DFT results

## LaY3O6 in C2, zirconium replacing yttrium, 4c site (0.03, 0.28, 0.78), most favorable growth conditions for this defect
r²SCAN with HSE06 band edges results
formation energy in the +1 charge state with the Fermi level at the valence band maximum: -3.94 eV

## Li2Zn4O5 in I-4
r2SCAN results
net spin moment: 0.00 μ_B/atom

## Ba3MnGe2O8 in P-3m1
r²SCAN+U results
remark: has imaginary modes; without LO-TO splitting
highest phonon wavenumber at q = 0 (without LO–TO splitting): 818 1/cm

## chalcopyrite silver indium ditelluride, fluorine replacing tellurium, growth conditions most conducive to defect formation
r²SCAN+rVV10 with HSE06 band edges results
formation energy with the Fermi level at midgap: 1.53 eV

## YbAgGe in P-62m
BLYP results
isotropic modulus of rigidity: 22.1 GPa
tensile modulus (isotropic): 58.4 GPa
Poisson coefficient ν in the isotropic approximation: 0.320
C11: 76.3 GPa
C12: 37.4 GPa
C13: 46.7 GPa
experimental value: C11 = 61.8 GPa (hexagonal, single crystal, 4.2 K, zero field, ultrasonic phase comparison)

## beta-trisilicon tetranitride in P63/m, defect pair of boron replacing silicon and magnesium replacing silicon
HSE06 results
total magnetization for charge state q = 0: 1 μB
total magnetization for charge state q = -2: 1 μB
total magnetization for charge state q = -3: 0 μB

## MgNi3C in Pm-3m
revTPSS results
unit cell dimension a: 3.776 angstrom
experimental value: a = 3.812 Å (powder)

## Ba2Zn in I4/mmm
r²SCAN+rVV10 results
small-sphere absorption in water over the 400–700 nm range: 37 μm²/μm³
small-sphere absorption in water over the 700–1350 nm range: 7.6 μm²/μm³

## SrMgZn2F8 in Cmmm, aluminum replacing zinc, 1 out of 8
MACE-MPA-0 (machine-learned potential) results
energy of substitution: -4.22 eV

## Hf2NiSi3 in Fmmm
PBEsol results
formation enthalpy: -0.74 eV/atom

## amorphous Si83B17 oxynitride with 60% N
r²SCAN+rVV10 results
remark: a learned potential made the glass
density (d): 2.693 g/cm³
Young's modulus E: 169 GPa
average cation CN: 3.82
average distance between bonded atoms: 1.670 angstrom
formation energy relative to the pure elements: -1.67 eV/atom

## RaF2 in Fm-3m
r2SCAN results
elastic constant C11: 82.5 GPa
elastic constant C12: 42.0 GPa
elastic constant C44: 23.6 GPa